DFT results

1. calcium azide in Fddd, nitrogen vacancy (V_N), on the 16g position, fractional coordinates 0.12, 0.12, 0.5: r2SCAN with HSE06 band edges zero-phonon line for hole capture in charge state 0 3.49 eV, Franck–Condon relaxation energy on hole trapping by the 0 charge state 1.22 eV, average phonon energy ⟨ħω⟩ for hole trapping at a defect of charge 0 161 meV, classical activation energy for non-radiative capture of a hole by the defect with charge 0 1.05 eV, luminescence peak if a centre of charge 0 captures a hole radiatively 2.26 eV
2. TaNi in P21/m: r²SCAN lowest q = 0 optical phonon frequency ν_opt (minus sign if imaginary) 77.81 cm^-1
3. Y3NiSi3 in C2/m: r²SCAN mean atomic volume 20.3 A^3/atom
4. Cs2KPuCl6 in P21/c: r2SCAN+rVV10 net spin moment 0.00 μB/atom
5. amorphous HfO2-SiO2-ZrO2-Al2O3 (16.5 mol% SiO2, 8.2 mol% ZrO2 and 3.1 mol% Al2O3, balance HfO2): r2SCAN+rVV10 (remark: a learned potential made the glass) density ρ 7.690 g/cc, Young modulus 129.458 GPa, mean cationic coordination number ⟨CN⟩ 5.790, average distance between bonded atoms 2.037 Å, ΔEf -3.557 eV atom⁻¹
6. Cr3Ge0.25Ir0.75 in Pm-3n, random mixed crystal: r²SCAN mean atomic volume 13.3 A^3/atom
7. TiTaMoAl in P4mm: r²SCAN Ti–Mo nearest-neighbor distance 2.73 Å, Ta–Mo nearest-neighbor distance 2.74 Å, Ti–Al nearest-neighbor distance 2.80 Å
8. ScIn2S4 in Imma: r²SCAN ΔHf -1.18 eV atom⁻¹
9. KBaHgBi in F-43m: HSE computed direct band gap 1.321 eV
10. Rb2NaFeO3 in Cmme: r2SCAN+U Fe–O nearest-neighbor distance 1.88 Å, Na–O nearest-neighbor distance 2.38 Å, Rb–O nearest-neighbor distance 2.83 Å
11. YPt2Zn9 in I41/amd: r²SCAN imaginary part of the interband dielectric function at 0.5 eV 143, imaginary part of the interband dielectric function at 0.75 eV 68, imaginary part of the interband dielectric function at 1 eV 43, imaginary part of the interband dielectric function at 1.25 eV 32, imaginary part of the interband dielectric function at 1.5 eV 29, imaginary part of the interband dielectric function at 2 eV 23
12. Y4Co2InGa3 in Cm: PET-OMat-S (machine-learned potential) bulk modulus B0 69 GPa
13. MgHfPd2 in Fm-3m: r²SCAN bulk modulus B0 142 GPa
14. Ba2SrNa in Cmmm: LDA DOS within ~0.2 eV of EF 1.437 states/eV per atom, average Fermi velocity 2.110 10⁵ m/s
15. MgCd7Te8 in F-43m: HSE06 with spin–orbit coupling undoped Seebeck coefficient at 900 K in the density-of-states scattering model -820 μV/K
16. SrTiGe2O7 in C2, holes: r2SCAN with spin–orbit coupling S (900 K, doping 1e+18 cm⁻³) 832 μV/K, S (900 K, doping 1e+19 cm⁻³) 634 μV/K, S (900 K, doping 1e+20 cm⁻³) 436 μV/K, S (900 K, doping 1e+21 cm⁻³) 241 μV/K
17. TiPtHg in P4/nmm, +1.2% shear strain between [100] and [001]: LDA DOS within ~0.2 eV of EF 0.914 states/eV per atom, strain energy 0.521 meV atom⁻¹, σ_shear 0.886 GPa
18. Zr4TiMg5 in P4/mmm, (001) in-plane biaxial strain of -1%: HSE computed bandgap 0.00 eV
19. MoSeF7 in P1: r2SCAN+U+rVV10 net spin moment 0.00 μB/atom
20. LuTa7O19 in P-6c2: r²SCAN E_above_hull 5 meV atom⁻¹, cohesive energy 7.40 eV atom⁻¹, density ρ 8.75 g/cc, formation energy with SOC -3.176 eV atom⁻¹
21. WC-type vanadium nitride: r²SCAN unscreened Drude ħω_p 1.62 eV, smallest principal value of unscreened ħω_p 1.49 eV, lowest plasmon frequency 14.17 eV, fraction of incident sunlight absorbed by an opaque specimen 51 %, T_lum (film thickness 10 nm) 18 %, width of the hyperbolic frequency range 0.00 eV; vs expt.: VN (Fm-3m): plasma energy 6.4 eV (film, 300 nm, spectroscopic ellipsometry)
22. La6CO5 in C2/m: r²SCAN number of 2p electrons per oxygen atom in filled states 4.8, barycentre of the filled part of the O 2p band referenced to the Fermi energy -5.06 eV
23. LiCa6Ni5N6 in Pmmm, double counting: fixed, bands: pbesol, kelvin: 300: PBEsol+DMFT at 300 K with a fixed double counting, paramagnetic DMFT-calculated electronic gap of the paramagnet 0.0 eV, ratio of the DMFT effective mass to the band mass 3.25, electronic specific heat coefficient γ per formula unit from dynamical mean-field theory 135.3 mJ/(mol K²), max. long-lived local moment mz (DMFT, PM phase) 0.52 μ_B, largest single-axis instantaneous local moment from dynamical mean-field theory 1.11 μ_B
24. C11H8O4 in P-1: r2SCAN+rVV10 shifted to the HSE06 gap refractive index for 589 nm light polarised at an angle of 34° to the a-axis 1.52, refractive index (589 nm, 23° from c) 1.92, refractive index at 589 nm in a direction 51° from the b axis 2.32
25. Li2SrMnCl8 in P-1: r2SCAN+U+rVV10 electron DOS mass mde 8.1 m_e, NC (300 K) 5.8e+20 cm⁻³, E(next same-spin CB) − E(lowest CB) 0.28 eV, effective mass of holes 3.1 m_e, density of states effective mass of holes 4.0 m_e, NV (300 K) 2e+20 cm⁻³
26. MoCo2Ni in P4/mmm: vdW-DF-C09 (remark: without LO-TO splitting) highest-frequency Γ mode without LO–TO splitting 262 cm^-1
27. ZnAt2 in P42/nmc: r2SCAN+rVV10 ΔHf -0.46 eV atom⁻¹
28. Ca3GeO(001) [Imma]/magnesium fluoride (110) [P42/mnm] junction: r2SCAN+rVV10 with HSE06 band edges valence band offset Ev(Ca3GeO) − Ev(MgF2) 8.81 eV, conduction band offset Ec(Ca3GeO) − Ec(MgF2) -0.21 eV
29. Ag2HfGeO5 in Pna21: r²SCAN ΔHf -1.90 eV atom⁻¹
30. TlGdZnS3 in Cmcm: r2SCAN+rVV10 me*[100] 1.4 m_e, me*[010] 3.0 m_e, electron effective mass along c 3.1 m_e
31. Sr2PbMnCl8 in P2/m: r2SCAN+U+rVV10 me*[010] 0.77 m_e, electron mass 5° off the c-axis 1.3 m_e, CB effective mass me* at 5° from the a* direction 7.6 m_e
32. C14H11NO in P21: r2SCAN+rVV10 shifted to the HSE06 gap long-wavelength refractive index 1.83, electronic dielectric constant 3.34, index of refraction at 589 nm 1.90, static electronic birefringence 0.281, birefringence at 589 nm 0.359, Abbe no. 14